First-principles data

With DFT (PBEsol), we obtain for a neutral Ge vacancy (site 1 of 2) in GeSiO4 (Pmmm) (36-atom cell, from the pure elements) an E_f of 10.96 eV.
With DFT (PBEsol), we obtain for Ta2VN3 (P-6) a lowest zone-center optical phonon frequency (negative if imaginary) of 151.4 cm^-1, a phonon contribution to the basal-plane electrical resistivity at 300 K of 17.00 μΩ·cm, a phonon-limited resistivity along the c axis at 300 K of 20.11 μΩ·cm, an electron-phonon coupling strength λ of 0.138 and an electron mean free path (EMFP) at 300 K of 18.61 nm.
With r²SCAN+rVV10, we obtain for K2MnSe2 (Ibam) a formation energy from the elements of -1.29 eV atom⁻¹.
Calculations on Ti2Ga (P6_3/mmc) with PET-OMat-S (machine-learned potential) yield an average volume per atom of 16.2 Å^3/atom. Experiment gives it a volume of 16.15 Å³/atom (diffraction).
With PET-OMAD-S (machine-learned potential), we obtain for RuRh (P-3m1) an elastic constant C44 of 134.6 GPa, a Poisson's ratio (Hill) of 0.278, an aggregate compressional wave velocity V_P of 6.429 km s⁻¹, a transverse wave speed c_T in a polycrystalline solid of 3.564 km s⁻¹ and a θ_D from the mean sound velocity of 497.8 K.
With DFT (PBE), we obtain for LaBi2O4Cl (P4/mmm) a signed distance to the hull of all other phases (positive above) of -48 meV atom⁻¹.
Calculations on InTiAlP3 (P3m1) with DFT (r2SCAN) yield a DOS within ~0.2 eV of E_F of 0.322 states/eV per atom, a spin polarization near E_F of 92.04 % and a highest spin moment of any atom of 0.777 μB.
With rev-vdW-DF2, we obtain for N substituting for O (site 2 of 3) in MoO3-II (P21/m) (1 in 24) a total magnetic moment per cell of 0.999 μB and a highest spin moment of any atom of 0.492 μB.
Calculations on SrAlSbTe4 (Pmma) with DFT (r2SCAN) yield a crystallographic density D_x of 4.87 g/cm³, a signed distance to the hull of all other phases (positive above) of 131 meV atom⁻¹, a cohesive energy of the solid of 3.14 eV atom⁻¹ and a total density of states (TDOS) at E_F of 0.18 per eV per atom.
With phonons alone in r²SCAN, at 300 K, we obtain for Ti2InC (P6_3/mmc) a r2SCAN electron mean free path at 300 K of 18.3 nm.
With LAK, we obtain for YGaN2 (P-4m2) a m_h* (harmonic average over directions) of 1.503 m_0, a Voigt–Reuss–Hill shear modulus of 38.14 GPa, a Hill-averaged Young's modulus of 104.5 GPa, an elastic constant C11 of 216.0 GPa and an elastic constant C12 of 56.97 GPa.
Calculations on NbRhP (Pnma) with DFT (r2SCAN) yield a crystallographic density D_x of 8.85 g/cm³, a signed distance to the hull of all other phases (positive above) of -60 meV atom⁻¹, a cohesive energy of the solid of 6.06 eV atom⁻¹ and a total density of states (TDOS) at E_F of 0.59 per eV per atom.
With DFT (PBEsol), we obtain for hexagonal close-packed Zr (+2.4% strain along the [11-20] axis, no transverse cell relaxation) a computed band-gap energy of 0.00 eV. Experiment gives unstrained Zr (hexagonal, P63/mmc) a band gap of 0 eV (a metal, no gap).
Calculations on Hf2BSe MAX phase (wavelength: 633, thickness: 10) with DFT (r2SCAN) yield a lowest principal plasma energy of 2.11 eV, an optical reflectance for 633 nm light of 47 %, a −ε_1/ε_2 at 633 nm of 0.00, a CIELAB lightness of 71, an a* of 1 and a color coordinate b* of 13.
With r²SCAN+rVV10, we obtain for Be4SbI5 (Pmm2) a total magnetic moment per atom of 0.00 μB/atom.
With DFT (r2SCAN), we obtain for BaAg2Ge2 (I4/mmm) an average volume per atom of 23.0 Å^3/atom. Measurements on it find a volume of 22.42 Å³/atom (diffraction).
Calculations on RbCrO2 (R-3m) with DFT (r2SCAN) yield a maximum atomic magnetic moment μ_max of 2.51 μB, a saturation magnetic polarisation J_s of 0.67 T and an energy of the lowest non-ferromagnetic order relative to the ferromagnetic state of 0.0 meV per magnetic atom.
Calculations on La2TaSbO8 (I-4) with hybrid DFT (HSE06) yield an average volume per atom of 14.2 Å^3/atom.
With PW91, we obtain for MgO (at p = 9 GPa) an average volume per atom of 9.3 Å^3/atom. Experiment gives MgO (Fm-3m) at ambient pressure a volume of 9.35 Å³/atom (300 K, diffraction).
With DFT (PBE), we obtain for ordered YSe0.5S0.5 (R-3m) a total magnetic moment per atom of 0.00 μB/atom.
With DFT-LDA, we obtain for HfGa2 (P6/mmm) a DOS within ~0.2 eV of E_F of 0.379 states/eV per atom and a Fermi-surface average of v_F of 5.940 10⁵ m/s.
Calculations on PaNpO6 (Fm-3m) with DFT (PBEsol) yield an average volume per atom of 17.9 Å^3/atom.
Calculations on Ca2AlNbO6 (R-3) with DFT (PBEsol) yield a total magnetic moment per atom of 0.00 μB/atom.
Calculations on Cs2NbOBr5 (I4mm) with r²SCANh yield a total magnetic moment per atom of 0.00 μB/atom.
With r²SCAN+rVV10, we obtain for Sr3BiO3Cl3 (Pnma) a crystallographic density D_x of 4.77 g/cm³, a signed distance to the hull of all other phases (positive above) of -35 meV atom⁻¹ and a cohesive energy of the solid of 4.78 eV atom⁻¹.
With DFT (PBEsol), we obtain for ordered Ga0.5Al0.5P (P3m1) an average volume per atom of 20.3 Å^3/atom.
With r²SCAN+rVV10, we obtain for GeAsP (Pmc21) an electron effective mass for density of states calculations of 1.63 m_0, an effective electron mass m_n* in the direction of lowest mass of 0.28 m_0, a heaviest principal electron mass of 1.32 m_0, an energy of the next band above the CBM at the same k-point, relative to the CBM of 0.49 eV, a DOS effective mass m_d* for holes of 2.61 m_0 and a lowest hole effective mass in any crystal direction of 0.51 m_0.
Calculations on WGeV (I4mm) with SevenNet-l3i5 (machine-learned potential) yield an elastic constant C44 of 59.43 GPa, a Poisson's ratio (Hill) of 0.384, an aggregate compressional wave velocity V_P of 4.448 km s⁻¹, a transverse wave speed c_T in a polycrystalline solid of 1.929 km s⁻¹ and a θ_D from the mean sound velocity of 265.2 K.
With GFN1-xTB (tight binding), we obtain for TiO2 (P6_222) (+2% (10-10) biaxial strain, out-of-plane dimension fixed) (remark: doubtful) an average electron effective mass of 2.12 m_0. In experiments on unstrained TiO2 (anatase, I41/amd), the electron mass is 1 m_e (single crystal).
Calculations on antiperovskite Ni3ZnN with phonons alone in r²SCAN, at 300 K yield a r2SCAN electron mean free path at 300 K of 3.3 nm.
Calculations on ZnSe (at p = 3 GPa) with DFT (PBEsol) yield an average volume per atom of 21.4 Å^3/atom. Measurements on ZnSe (F-43m) at ambient pressure find a volume of 22.55 Å³/atom (diffraction).
With PET-OMat-S (machine-learned potential), we obtain for Al2PSb (P3m1) (-4.5% biaxial strain in the (0001) plane) an average volume per atom of 23.6 Å^3/atom.